BaSiN2 (space group Cmce) by r2SCAN meta-GGA → atomic volume 15 Å³ per atom; vs measured: volume = 15.09 Å³/atom (150 K, diffraction)
HfTeSe (space group P3m1) by r2SCAN+rVV10 → atomic volume 28 Å³ per atom
Mg3In2S6 (space group C2/m) by r2SCAN meta-GGA → atomic volume 20 Å³ per atom
Sc2InY2N5 (space group I4mm) by HSE06 hybrid DFT → atomic volume 13 Å³ per atom
Zn3Cd2In2S8 (space group F222), (001) biaxial strain, ε = -2.4% by DFT-LDA → atomic volume 22 Å³ per atom
chalcopyrite magnesium silicon arsenide by SevenNet-0 (machine-learned potential) → atomic volume 24 Å³ per atom
niobium oxide dichloride (NbOCl2) (space group C2) by r2SCAN+rVV10 → atomic volume 20 Å³ per atom
W2MoVTe8 (space group P3m1), (0001) biaxial strain, ε = -0.75% by r2SCAN+rVV10 → atomic volume 26 Å³ per atom
WCo3Si4 (space group R3) by PET-OMat-S (machine-learned potential) → atomic volume 12 Å³ per atom
CaO2 (space group C2/c) by r2SCAN meta-GGA → atomic volume 12 Å³ per atom
ordered CuGa0.5Al0.5SeS (space group C2) by r2SCAN+rVV10 → atomic volume 20 Å³ per atom
ScAl3N4 (space group Amm2), C2 order by PET-MAD-S 1.6 (machine-learned potential) → atomic volume 11 Å³ per atom
IrCuAl2 (space group Cmme) by MS0 → atomic volume 13 Å³ per atom
Pr2Mn3CoSi4 (space group P-4m2) by r2SCAN meta-GGA → atomic volume 17 Å³ per atom
Ce3Co2Zn2 (space group C2/m) by GGA-PBEsol → atomic volume 19 Å³ per atom
LiY(BH4)4 (space group P-42m) by r2SCAN+rVV10 → atomic volume 9 Å³ per atom
Au2P7 (space group C2/m), no spin by r2SCAN+rVV10 → atomic volume 20 Å³ per atom
ScAuAg2 (space group I4/mmm) by HSE06 hybrid DFT → atomic volume 18 Å³ per atom
NaTbO2 (space group I41/amd), -1% biaxial strain in the (001) plane by r2SCAN meta-GGA → atomic volume 14 Å³ per atom
CsKPdO2 (space group C2/m) by DFT-LDA → atomic volume 17 Å³ per atom
Cd2Hg5S4Se3 (space group R3m) by PET-OMat-S (machine-learned potential) → atomic volume 28 Å³ per atom
CdSb2F8 (space group C2/m) by r2SCAN+rVV10 → atomic volume 15 Å³ per atom
AlGa3CO4 (space group Cc) by r2SCAN meta-GGA → atomic volume 13 Å³ per atom
KVO2(SO4)·3H2O (space group P21) by r2SCAN+rVV10 → atomic volume 10 Å³ per atom
LaTiPt2Al (space group I-4m2) by r2SCAN meta-GGA → atomic volume 20 Å³ per atom
NiB4 (space group R-3m) by OFR2 → atomic volume 7 Å³ per atom
Zr6Co23 (space group Fm-3m) by r2SCAN meta-GGA → atomic volume 13 Å³ per atom; vs measured: volume = 13.17 Å³/atom (diffraction)
La6PAs5 (space group C2/m) by GGA-PBEsol → atomic volume 28 Å³ per atom
lithium orthotantalate (Li3TaO4) (space group C2/m) by WC → atomic volume 9 Å³ per atom; vs measured: Li3TaO4 (C2/c): volume = 9.43 Å³/atom (293 K, diffraction)
MnV2O5 (space group Cmcm) by r2SCAN+U → atomic volume 11 Å³ per atom
FrCs4HBr4 (space group I4/m), -1.5% uniaxial strain along [100] by PET-MAD-S 1.6 (machine-learned potential) → atomic volume 46 Å³ per atom
SrPd3O6 (space group Cmmm) by r2SCAN meta-GGA → atomic volume 12 Å³ per atom